Calculated properties

r2SCAN gives Nd3TaO7 (space group Cmcm, orthorhombic) a mean Bader basin volume (Nd) of 16.5 Å³, a mean Bader basin volume (Ta) of 9.1 Å³ and a mean Bader basin volume (O) of 14.5 Å³.

r²SCAN+SOC predicts that BaNiN3 (space group C2/m, monoclinic) (remark: The undoped crystal's own electrons and holes change the coefficient by 10 μV/K or more up to 10¹⁹ per cm³ at 600 K and up to 10²⁰ at 900 K, and the second set's often at heavier doping and lower temperature too. Those values, of which some even have their sign reversed, hang on the gap, and on giving electrons and holes the same relaxation time. r2SCAN usually makes a gap too narrow. HSE06 gives these bands a gap of 1.66 eV; The holes are so heavy that they may hop rather than move in bands, which the calculation assumes) has a undoped Seebeck coefficient with scattering by density of states (300 K) of -640 μV/K, a undoped Seebeck coefficient with scattering by density of states (600 K) of -256 μV/K and a undoped Seebeck coefficient with scattering by density of states (900 K) of -118 μV/K.

Measurements on KNbO3 (orthorhombic perovskite, Amm2) find a formation enthalpy of -1336 kJ/mol (powder, 298 K, oxide melt solution calorimetry with thermochemical cycle). r2SCAN gives KNbO3 (space group Pm-3m) a formation energy of -2.77 eV per atom.

r²SCAN+rVV10 shifted to the HSE06 gap predicts that C9H13N5O3 (space group P-1, triclinic) has a refractive index at 589 nm (at 31° from a) of 1.49, a refractive index at 589 nm (at 36° from c) of 1.84 and a refractive index at 589 nm (at 54° from c) of 1.92.

r2SCAN predicts that La3Ni2Si2N3 (space group I4/mmm) has a wavelength (dip in reflectance) of 620 nm and a reflectance (dip in reflectance) of 24 %.

r2SCAN gives the MgTi2Al3(131) surface (space group Cmmm, orthorhombic) a work function of 4.27 eV.

r2SCAN predicts that a neutral O vacancy (site 1 of 3) in La6NO5 (space group C2/m) (36-atom cell) has a density of states within about 0.4 eV of the Fermi level of 0.468 states/eV per atom.

r2SCAN predicts that the Ti4GeSi7(011) surface (space group I212121, orthorhombic) (outermost layer TiSi2, subsurface TiSi2 and TiGeSi) has a work function of 4.14 eV.